Simulation summary

When an O_{P} center in CuPt-ordered Ga₂AsP is calculated with DD-RSH-CAM (remark: further charges may be stable), the transition level above valence band (+1/-1) is 1.05 eV and the transition level below conduction band (+1/-1) is 0.87 eV.
We ran HSE06 on TeO3 (Pnna) and found that its calculated least direct gap is 3.31 eV, its calculated band gap with spin-orbit coupling is 3.31 eV and its calculated least direct gap with spin-orbit coupling is 3.31 eV. Experimentally, TeO3 (R-3c) has a band gap of 3.1 eV (reanalysis of a published diffuse reflectance spectrum).
We ran r²SCAN on rhombohedral GaS₂ (R3m) and found that its spin polarisation of the current, negative for the minority spin is -95 %, its lowest plasma frequency of any direction is 0.20 eV, its highest plasma frequency of any direction is 3.17 eV, its resistivity times mean free path is 42.1 10⁻¹⁶ Ω m² and its resistivity times mean free path, along the best axis is 28.2 10⁻¹⁶ Ω m².
We ran PBEsol on monoclinic Ba₃CuIn (C2/m) (remark: without LO-TO splitting) and found that its highest zone-center phonon frequency is 193 cm⁻¹.
When TlTi2(PO4)3 (R-3c) (at 300 K) is calculated with r²SCAN, the median speed (heat carriers) is 2.3 km/s.
When a Hᵢ center in corundum-type Mg₄Nb₂O₉ (in the growth that favours it most) is calculated with r²SCAN with HSE06 band edges, the formation energy with Fermi level at valence band top (charge +1) is -2.08 eV, the formation energy with Fermi level at valence band top (charge 0) is 2.38 eV and the formation energy with Fermi level at valence band top (charge -1) is 5.55 eV.
When P4₂/nmc HfO₂(101)/P6̄m2 InSe(0001) is calculated with r²SCAN+rVV10, the work of separation is 0.355 J/m², the shortest distance across is 3.09 Å and the interface dipole is 0.345 eV.
When rhombohedral Cr₂Hf₂C₃ (R3m) (-1% biaxial strain in the (10-10) plane) is calculated with r²SCAN, the strain normal to the (10-10) plane is 0.854 %.
When KAlGe (Pnma) is calculated with HSEsol, the formation energy is -0.15 eV per atom.
We ran r²SCAN on AgBO2 (I-42d) and found that its powder d is 0.89 pm/V, its largest d with pump and harmonic polarised alike is 1.21 pm/V and its Miller ratio is 0.025 pm/V.
We ran r²SCAN+U on rhombohedral Sr₃ZnNiO₆ (R3̄c) and found that its field gradient Vzz (O) is 10.5 ×10²¹ V/m², its field gradient's asymmetry (O) is 0.41, its quadrupole coupling size (O) is 6.50 MHz and its highest NQR line (O) is 1.89 MHz.
When tetragonal MgZnSi₂As₄ (I4̄) is calculated with r²SCAN, the lattice constant a is 5.742 Å, the lattice constant c is 10.89 Å, the density is 4.119 g/cm³ and the mean distance to the nearest neighbour is 2.403 Å.
When rhombohedral SrNiSi₂ (R3̄m) is calculated with r²SCAN, the bulk modulus is 88 GPa.
When the P6₃/mmc MoTe₂(0001)/P3̄m1 SrMg₂N₂(0001) interface is calculated with r²SCAN+rVV10 with HSE06 band edges, the valence offset (film less substrate) is -0.484 eV and the conduction offset (film less substrate) is -2.22 eV.
When kapellasite (Cu₃Zn(OH)₆Cl₂) is calculated with r²SCAN+rVV10 shifted to the HSE06 gap, the refractive index at 589 nm (across c) is 1.80 and the refractive index at 589 nm (along c) is 1.77.
We ran r²SCAN+rVV10 on a β-GeSe₂(001) slab (P2₁/c) (outermost layer 3 Se, subsurface 2 Se) and found that its surface energy is 0.11 J/m².